First-principles data

- rhombohedral TlKF₂ (R3̄m): PBEsol elastic Debye temperature θD 193.0 K
- tetragonal AgIn₈ (I4/mmm), under 2 GPa: WC calculated VBM–CBM gap 0.0 eV
- orthorhombic NaAgMoO₄ (Pnma): r²SCAN high-frequency relative permittivity 3.59, lattice contribution to the permittivity ε_latt 4.61, refractive index 1.89, birefringence 0.157, reflectance R (hν < Eg) 0.096, electronic polarizability αe 11.3 Å³ per formula unit
- C15 GdFe₂ (Fd3̄m): vdW-DF3-opt2 E_f -0.1 eV atom⁻¹; vs expt.: formation enthalpy = -34.79 kJ/mol (298 K, solution calorimetry in molten Al)
- monoclinic La₆NiIr₂ (P2₁/c): r²SCAN electronic DOS at the Fermi energy 1.02 per eV per atom
- Zr4NbCN4 (R3m), +1.2% biaxial strain in the (0001) plane: r²SCAN energy relative to the unstrained structure 5.305 meV per atom, avg. in-plane stress (+ = tension) 5.911 GPa
- Zn3OH2(OH)2 (Imm2): r²SCAN shear modulus G 16 GPa, Young's modulus 42 GPa
- (0001) hexagonal Sr₃CrN₃ surface (P6₃/m), top layer Sr₃CrN₃, then Sr₃CrN₃: r²SCAN vacuum work function 2.4 eV
- orthorhombic AsOF (Pna2₁), uniaxial strain ∥ [001]: +3%, transverse dimensions constant: r2SCAN+D3(BJ) frequency of the lowest Γ-point optical mode (negative values denote imaginary frequencies) 48.99 cm-1
- orthorhombic Sc₂Pd₃ (Cmcm): r²SCAN EFG tensor eigenvalue Vzz for Sc 0.91 ×10²¹ V/m², asymmetry parameter of the electric field gradient at Sc 0.01, modulus of the scandium nuclear quadrupole coupling e²Qq/h 4.84 MHz, maximum scandium nuclear quadrupole resonance (NQR) frequency 1.04 MHz
- triclinic Sr₃Cu₂Tc₃O₁₀ (P1): r2SCAN+U volumetric mass density 6.34 g/cm^3, E_compound − E_competing phases 49 meV per atom
- trigonal NbW₅ (P3̄m1): SG4 volume 16 Å³/atom
- Sr2La2MgMnO8 (P4/mmm): HSE06 maximum absolute site-projected moment within Mn spheres 2.62 μ_B
- hexagonal Sc₆RhTe₂ (P6̄2m): r²SCAN CIELAB lightness 72, CIELAB a* 7, yellowness (b*) 7, C* 10
- Mn2NbV3O12 (P1): r2SCAN+U mean Bader effective charge QB of Mn 1.66 e, mean Bader effective charge QB of Nb 2.82 e, mean Bader effective charge QB of V 2.34 e, mean Bader effective charge QB of O -1.10 e
- monoclinic BiGaV₂S₆ (P2₁/m): r2SCAN+rVV10 mean Bader effective charge QB of Bi 1.34 e, mean Bader effective charge QB of Ga 1.31 e, mean Bader effective charge QB of V 1.53 e, mean Bader effective charge QB of S -0.95 e